Calculated properties

Calculations on rhombohedral Sc₄Au₃In in R3̄m, No. 166 ((101̄0) plane strained biaxially by -1%) with r2SCAN (remark: without LO-TO splitting) yield a maximum zone-center phonon frequency (no LO-TO splitting) of 222 1/cm. Calculations on AgTeF6 in Fm-3m with PBEsol (remark: without LO-TO splitting) yield a maximum zone-center phonon frequency (no LO-TO splitting) of 458 1/cm. With EAM (force field), we obtain for dhcp aluminum ((0001) plane strained biaxially by +1.5%) (remark: without LO-TO splitting) a maximum zone-center phonon frequency (no LO-TO splitting) of 315 1/cm. Calculations on hexagonal BaPdO₃ in P6₃22, No. 182 with SG4 (remark: without LO-TO splitting) yield a maximum zone-center phonon frequency (no LO-TO splitting) of 604 1/cm. With r2SCAN+rVV10, we obtain for AgBiP2S6 in P-1 (remark: without LO-TO splitting) a maximum zone-center phonon frequency (no LO-TO splitting) of 595 1/cm. Calculations on cubic V₁₂PbAs₃ in Fm3̄, No. 202 with PET-MAD-S 1.6 (machine-learned potential) (remark: without LO-TO splitting) yield a maximum zone-center phonon frequency (no LO-TO splitting) of 298 1/cm. With HSE06, we obtain for orthorhombic vanadium disilicide in Fddd, No. 70 ((100) plane strained biaxially by -1.5%) (remark: without LO-TO splitting) a maximum zone-center phonon frequency (no LO-TO splitting) of 528 1/cm. As measured, GaAs (P63mc) has a highest zone-centre phonon of 267 cm⁻¹ (nanostructure, Raman scattering at room temperature). With GFN1-xTB (tight binding), we obtain for wurtzite gallium(III) arsenide ((112̄0) plane strained biaxially by +1.5%) (remark: without LO-TO splitting) a maximum zone-center phonon frequency (no LO-TO splitting) of 212 1/cm. With r2SCAN, we obtain for cubic Ba₂BN₂Cl in I4₁32, No. 214 (remark: without LO-TO splitting) a maximum zone-center phonon frequency (no LO-TO splitting) of 1726 1/cm. With r2SCAN, we obtain for monoclinic strontium metaphosphate in P2₁/c, No. 14 (remark: without LO-TO splitting) a maximum zone-center phonon frequency (no LO-TO splitting) of 1352 1/cm. Measurements on unstrained SiC (3-layer polytype, F-43m) find a highest zone-centre phonon of 795 cm⁻¹ (Raman). Calculations on SiC in C2/m (-1.2% uniaxial strain along [100]) with HSE06 (remark: without LO-TO splitting) yield a maximum zone-center phonon frequency (no LO-TO splitting) of 995 1/cm. With r2SCAN, we obtain for tetragonal RbLaMo₂O₈ in P4/nnc, No. 126 (remark: without LO-TO splitting) a maximum zone-center phonon frequency (no LO-TO splitting) of 937 1/cm.